hexagonal TaP (P-6m2) by PET-OMat-S (machine-learned potential) => volume 16 Å³ per atom
ErNi4B (P6/mmm) by DFT-r2SCAN => volume 12 Å³ per atom
stannite CdCu<sub>2</sub>GeSe<sub>4</sub> (I-42m), -4.5% biaxial strain in the (100) plane by PBEsol+D3(BJ) => volume 22 Å³ per atom
orthorhombic Zn<sub>2</sub>MgO<sub>3</sub> (Cmc2<sub>1</sub>) by DFT-HSE06 => volume 12 Å³ per atom
tetragonal AlCo<sub>3</sub>Nb<sub>2</sub> (P4/mmm), +4.5% biaxial strain in the (110) plane by DFT-PBEsol => volume 13 Å³ per atom
tetragonal Ti<sub>2</sub>ZrHfAs<sub>2</sub> (I4mm), at 2.5 GPa by MACE-MPA-0 (machine-learned potential) => volume 17 Å³ per atom
tetragonal FeSi<sub>2</sub> (P4/mmm), -0.8% biaxial strain in the (001) plane by DFT-PBEsol => volume 12 Å³ per atom [lab value: unstrained FeSi2 (P4/mmm): volume 12.47 Å³/atom (diffraction)]
U2Mn2C3 (C2/m) by DFT-r2SCAN => volume 12 Å³ per atom
monoclinic TaTlCl<sub>6</sub> (C2/c) by r2SCAN+rVV10 => volume 26 Å³ per atom
SrPdZn2Ga (Imm2) by DFT-r2SCAN => volume 20 Å³ per atom
orthorhombic Ga<sub>2</sub>RhMg<sub>3</sub> (Immm) by HSEsol (remark: doubtful: it relaxed to a cell whose proportions differ from the given one's by over 8%) => volume 18 Å³ per atom
KC4N3 (P-1) by DFT-r2SCAN => volume 18 Å³ per atom